{"formula": "Cs₂PtS₂", "sg": "Immm", "xc": "r²SCAN+rVV10", "net moment [μB/atom]": 0.0}
{"formula": "Mo₃Ti", "sg": "Pm-3n", "xc": "PET-OMat-S (machine-learned potential)", "shear modulus (Hill average) [GPa]": 88.70, "Young's modulus (Hill average) [GPa]": 232.4, "elastic constant C11 [GPa]": 384.0, "elastic constant C12 [GPa]": 113.6, "elastic constant C44 [GPa]": 66.46, "Poisson's ratio (Hill average)": 0.310}
{"formula": "Sr2SbTeI5", "sg": "C2/m", "xc": "HSE06 hybrid DFT", "calculated least direct gap [eV]": 1.87}
{"formula": "ScVWO7", "sg": "P31c", "xc": "r2SCAN meta-GGA", "volume [Å³/atom]": 20}
{"formula": "LuTeCl", "sg": "P63mc", "xc": "GGA-PBE", "energy of formation [eV/atom]": -1.6}
{"formula": "La₂GeI₂", "sg": "R-3m", "xc": "r²SCAN+rVV10", "calculated least direct gap [eV]": 0.59}
{"formula": "CsCuPdF₆", "sg": "Imma", "xc": "r2SCAN meta-GGA", "density [g/cm³]": 4.78, "cohesive energy [eV/atom]": 3.56, "states at Fermi level [per eV per atom]": 0.19}
{"formula": "In₂AlSb₃", "sg": "I-4m2", "case": "(100) surface plane, 6.8 Å thick", "xc": "PBE+D3", "surface ionization energy [eV]": 4.6}
{"formula": "UNiGe", "sg": "Pnma", "xc": "r2SCAN meta-GGA", "volume [Å³/atom]": 18}
{"formula": "Cd₃Hg₂Se₅", "sg": "I-4m2", "case": "(100) surface plane, 6.5 Å thick", "xc": "DFT-LDA", "surface electron affinity [eV]": 4.5}
{"formula": "SrAlF₅", "sg": "I4/m", "xc": "r2SCAN meta-GGA", "remark": "without LO-TO splitting", "top optical phonon [cm-1]": 720}
{"formula": "K13Fe4O17", "sg": "I4", "xc": "r²SCAN+U", "calculated least direct gap [eV]": 0.47}
{"formula": "RbVO₃", "sg": "Pbcm", "xc": "GGA-PBE", "energy of formation [eV/atom]": -2.4}
{"formula": "Al₂UO₆", "sg": "P-31m", "case": "temperature: 300", "xc": "Boltzmann equation in PET-OMat, on a structure that the potential relaxed and DFT didn't", "mean lattice thermal conductivity at 300 K by the Boltzmann equation in a learned potential [W/(m K)]": 18.88, "lattice thermal conductivity in its best direction at 300 K by the Boltzmann equation in a learned potential [W/(m K)]": 19.07, "lattice thermal conductivity in its worst direction at 300 K by the Boltzmann equation in a learned potential [W/(m K)]": 18.78, "ratio of the best direction's lattice thermal conductivity to the worst's at 300 K by the Boltzmann equation in a learned potential": 1.02, "mean lattice thermal conductivity with one isotope of each element at 300 K by the Boltzmann equation in a learned potential [W/(m K)]": 18.90, "mean width of the phonons, as a share of their frequency, at 300 K by the Boltzmann equation in a learned potential [%]": 1.1}
{"formula": "Mn₂TiTcO₆", "sg": "R3", "xc": "r²SCAN+U", "largest atomic moment [μB]": 4.11, "magnetisation [T]": 0.74, "lead of parallel spins over the best other order [meV per magnetic atom]": -134}
{"formula": "SnGe6SeTe6", "sg": "Cm", "xc": "GGA-PBE", "hole mass (harmonic mean over directions) [m_e]": 0.247}
{"formula": "CsAuZn", "sg": "P4/nmm", "xc": "r2SCAN meta-GGA", "density [g/cm³]": 7.14, "cohesive energy [eV/atom]": 2.10, "states at Fermi level [per eV per atom]": 0.34}
{"formula": "Mn₂RhH", "sg": "I-4m2", "xc": "r2SCAN meta-GGA", "volume [Å³/atom]": 11}
{"formula": "L12 Pt₃Sn", "case": "-1% biaxial strain parallel to (001)", "xc": "r2SCAN meta-GGA", "density [g/cm³]": 18.06, "mean distance to the nearest neighbour [Å]": 2.818, "shortest distance from Sn to its first shell of neighbours [Å]": 2.818, "longest distance from Sn to its first shell of neighbours [Å]": 2.850, "strain normal to the (001) plane [%]": 1.276}
{"formula": "alpha-PtO₂", "sg": "P-3m1", "case": "compare: structure", "xc": "GGA-PBE", "volume in PBE [Å³ per atom]": 14.72, "formation energy in PBE [eV per atom]": -0.478, "measured": "PtO2 (phase not stated): formation enthalpy = -133.3 kJ/mol"}
{"formula": "GdCo₂B₆", "sg": "Immm", "xc": "r2SCAN meta-GGA", "largest atomic moment [μB]": 6.94, "magnetisation [T]": 0.00, "size of the spin polarisation at Fermi level [%]": 0.0, "lead of parallel spins over the best other order [meV per magnetic atom]": -4.1}
{"formula": "CrMnBe4", "sg": "F-43m", "xc": "r2SCAN meta-GGA", "energy of formation [eV/atom]": -0.2}
{"formula": "K₂LiCuTe₂", "sg": "P-4m2", "case": "element: Cu", "xc": "r²SCAN+rVV10, harmonic", "root-mean-square displacement of Cu along one axis at 298 K by r2SCAN [Å]": 0.164}
{"formula": "B2 YZn", "sg": "Pm-3m", "case": "ε_[001] = -1.5%, uniaxial", "xc": "GGA-PBEsol", "density of states within about 0.2 eV of the Fermi level [states/eV per atom]": 1.154, "mean Fermi velocity [10⁵ m/s]": 2.846, "Drude plasma energy (mean over directions) [eV]": 4.050, "Drude plasma energy (in the basal plane) [eV]": 4.137, "Drude plasma energy (along c) [eV]": 3.871, "resistivity times mean free path, ρλ (mean over directions) [10⁻¹⁶ Ω m²]": 10.27}
{"formula": "rocksalt ZrC", "sg": "Fm-3m", "case": "under an applied pressure of 4 GPa", "xc": "PET-OMAD-S (machine-learned potential)", "volume [Å³/atom]": 12, "measured": "ZrC (Fm-3m) at ambient pressure: volume = 12.98 Å³/atom (298 K, diffraction)"}
{"formula": "LiBGeO₄", "sg": "I-4", "case": "under an applied pressure of 6 GPa", "xc": "GGA-PBEsol", "volume [Å³/atom]": 9, "measured": "LiBGeO4 (I-4) at ambient pressure: volume = 9.99 Å³/atom (diffraction)"}
{"formula": "TaOs3", "sg": "P63/mmc", "xc": "GGA-PBE", "density [g/cm³]": 20.57, "cohesive energy [eV/atom]": 8.45, "states at Fermi level [per eV per atom]": 1.30}
{"formula": "MoF₃", "sg": "Pm-3m", "xc": "r²SCAN+U", "spin polarisation of a current along its best direction [%]": 0.0, "largest altermagnetic splitting [eV]": 0.00, "mean altermagnetic splitting [eV]": 0.000}
{"formula": "AlSiS", "sg": "R-3m", "xc": "HSE06+D3", "energy of formation [eV/atom]": -0.6}
{"formula": "AgScO₂", "sg": "P6₃/mmc", "xc": "r2SCAN meta-GGA", "volume [Å³/atom]": 14}
{"formula": "fluorite-type AuGa₂", "case": "under an applied pressure of 2.5 GPa", "xc": "WC", "lowest optical phonon at the zone centre (negative if imaginary) [cm⁻¹]": 154.5}
{"formula": "MgCdTe2", "sg": "P-4m2", "xc": "GGA-PBEsol", "bulk modulus [GPa]": 39}